Q: What does r2SCAN+rVV10 give for Tl3Cu2O4Br in P4/mmm?
A: The formation enthalpy is -0.75 eV atom⁻¹.

Task: estimate the PBE result for HfNiSi in F-43m (at 2 GPa).
Answer: lowest zone-centre optic mode frequency (negative when imaginary) 240.7 cm^-1

Q: What does PBEsol+DMFT at 600 K give for PdF2 in I41/amd (double counting: following, kelvin: 600)?
A: The magnetic-ion contribution to the states at the poorer edge of the DMFT gap (0 if there is no gap or a wide band sets it) is 78 %.

Task: estimate the r2SCAN+rVV10 result for lithium beryllium fluoride (LiBe2F5) in P2_1, monoclinic.
Answer: lowest optical phonon frequency 51 cm^-1, top of the phonon spectrum at Γ with the LO–TO correction applied 998 cm^-1, total width Δω of the hyperbolic spectral ranges 305 cm^-1 and lowest polar phonon frequency 354 cm^-1

Q: What does r2SCAN give for intermetallic Ti3V3Sn2 in R32, rhombohedral?
A: The ρ_calc is 6.55 g/cm³, the energy of cohesion is 4.54 eV atom⁻¹ and the N(EF) is 0.95 per eV per atom.

Q: What does PBEsol+DMFT at 600 K with a fixed double counting, paramagnetic give for zirconium cobalt phosphide (ZrCoP) in Pnma, orthorhombic (double counting: fixed, kelvin: 600)?
A: The Eg (DMFT, paramagnetic) is 0.0 eV, the DFT+DMFT mass enhancement factor is 1.2, the Sommerfeld parameter γ per f.u. in dynamical mean-field theory (DMFT) is 1.0 mJ/(mol K²), the largest dynamically screened local magnetic moment along a single axis in the paramagnetic phase (DMFT) is 0.1 Bohr magnetons and the largest equal-time local moment along one axis in DMFT is 1.39 Bohr magnetons.

Q: What does PET-OMAD-S (machine-learned potential) give for zinc-blende AlP in F-43m, cubic (+0.8% equibiaxial strain in (110))?
A: The lowest zone-centre optic mode frequency (negative when imaginary) is 424.0 cm^-1, the κl,avg (300 K) is 83.89 W m⁻¹ K⁻¹ and the average κL at 300 K (isotopically pure) is 83.89 W m⁻¹ K⁻¹.
As measured, unstrained AlP (zincblende, F-43m) has a thermal conductivity of 90 W/(m K) (298 K).

Task: estimate the r2SCAN+rVV10 result for the (0001) surface of LiAlPH in P3m1 (remark: may be polar).
Answer: surface energy σ 1.00 J m⁻²

Q: What does PET-OMat-S (machine-learned potential) give for AlH3 in R-3c (-0.75% biaxial strain in the (0001) plane)?
A: The volume per atom is 8.6 Å^3/atom.
In the lab, unstrained AlH3 (Pnnm) shows a volume of 9.52 Å³/atom (293 K, diffraction).

Task: estimate the PET-OMat-S (machine-learned potential) result for CoNi3Ge2Si2 in Pmm2, orthorhombic (remark: doubtful).
Answer: bulk elastic modulus 158 GPa

Q: What does PBE+D3(BJ) give for a 2D sheet of ZnSiCS in R3m, rhombohedral (1-layer)?
A: The cleaving energy is 0.51 J m⁻².

Q: What does a learned potential, Reuss's bound at 300 K, on a structure that the potential relaxed and DFT didn't give for NASICON-type RbZr2(PO4)3?
A: The Reuss bulk modulus at 300 K from a machine-learning interatomic potential is 129.6 GPa.

Q: What does PBE give for Sn7Si in P-43m?
A: The N(E) within ~0.4 eV of EF is 0.095 states/eV per atom and the ΔH_mix from the Fd-3m end members Sn and Si is 59.58 meV per atom.

Q: What does r2SCAN give for claudetite II (As2O3)?
A: The ρ_calc is 4.03 g/cm³, the decomposition energy ΔEd (compound minus competing phases) is -118 meV per atom and the energy of cohesion is 4.12 eV atom⁻¹.
Measurements on it find a density of 4020 kg/m³ (monoclinic (claudetite II)) and a cohesive energy of 4.1007 eV per atom (claudetite, 0 K).

Task: estimate the PBEsol result for niobium vanadium carbide (NbVC) in P3m1, trigonal (remark: doubtful).
Answer: Drude plasma energy ħω_p along the c axis 2.760 eV

Task: estimate the r2SCAN result for K2PtC6Sb2 in P-3m1.
Answer: phonon-limited resistivity at 300 K along the most conductive direction (r2SCAN) 16.20 μΩ cm, ρ_max/ρ_min over crystal directions in r2SCAN 45.35, r2SCAN electron-phonon resistivity at 77 K in the Ziman approximation 3.98 μΩ cm, phonon-limited (1/ρ)(dρ/dT) at T = 300 K from r2SCAN 0.466 % per K, Drude momentum relaxation time at T = 300 K calculated with r²SCAN 19.1 fs and intraband plasma energy at the r2SCAN level 3.26 eV

Q: What does PBE give for a polycrystal of Al + 0.3% Ca with 46 nm grains separated by Σ5(310) boundaries?
A: The energy of segregation is -1.51 eV.

Task: estimate the PBE+SOC result for cubic Laves phase LaAl2 in Fd-3m.
Answer: N(E) within ~0.2 eV of EF 0.628 states/eV per atom

Task: estimate the HSE06 with charged-cell correction result for aluminum-doped 4H-SiC with a doping concentration of 10^20 cm⁻³, grown at 2100 °C, an anion share of 1 and a hydrogen pressure of 10^−1 bar (remark: hydrogen from H2 or its compound with the anion, whichever gives it the lower chemical potential).
Answer: acceptor energy level 0.213 eV

Task: estimate the r2SCAN+rVV10 result for Li2ThCl6 in P-31m.
Answer: net magnetic moment μ 0.00 μB/atom

Task: estimate the r2SCAN result for CuPN2 in I-42d, tetragonal.
Answer: volume per atom 9.6 Å^3/atom

Task: estimate the r2SCAN, from the Fermi surface result for tantalum niobium boride (TaNbB4) in Cmcm, orthorhombic.
Answer: average Drude plasma frequency 8.23 eV

Task: estimate the PBE result for AlN in F-43m (at 3 GPa).
Answer: direction-averaged optical dielectric constant 4.588, mean long-wavelength refractive index 2.142 and Δn (ne − no) 0.000
Experimentally, AlN (P63mc) at ambient pressure has a refractive index of 2.11 (at 1550 nm, 300 K). Experimentally, AlN (zinc blende, F-43m) at ambient pressure has an electronic permittivity of 4.2.

Q: What does RPBE give for VWCS in R3m?
A: The N(E) within ~0.2 eV of EF is 0.761 states/eV per atom and the ⟨vF⟩ is 3.336 10⁵ m/s.

Task: estimate the rigid-ion Morse (force field) result for delafossite CuAlO2 in R-3m (+1% biaxial strain in the (0001) plane, other dimensions held).
Answer: E(ε) − E(0) 2.361 meV per atom and avg. in-plane stress (+ = tension) 3.765 GPa

Task: estimate the DD-r2SCANH with spin-orbit coupling result for ThNBr in P4/nmm, tetragonal.
Answer: calculated bandgap 4.01 eV

Task: estimate the PBEsol result for SnGe2Si9 in Cm.
Answer: bulk elastic modulus 83 GPa

Q: What does rSCAN give for AlBNP in P3m1, trigonal?
A: The effective mass of electrons is 0.42 m_0.

Q: What does r2SCAN give for gadolinium cobalt boride (Gd2Co5B2) in R-3m, rhombohedral?
A: The largest local moment is 7.36 Bohr magnetons, the saturation magnetization is 1.13 T and the absolute spin polarisation at the Fermi level is 58 %.

Task: estimate the PBEsol result for ScNiAs in F-43m.
Answer: ρ_calc 6.22 g/cm³

Q: What does HSE06 give for calcium copper phosphide (CaCu4P2) in R-3m, rhombohedral?
A: The formation enthalpy is -0.50 eV atom⁻¹.

Q: What does r2SCAN+U give for calcium iron oxide (Ca7Fe2O10) in I4/mmm, tetragonal?
A: The ρ_calc is 3.57 g/cm³ and the decomposition energy ΔEd (compound minus competing phases) is 103 meV per atom.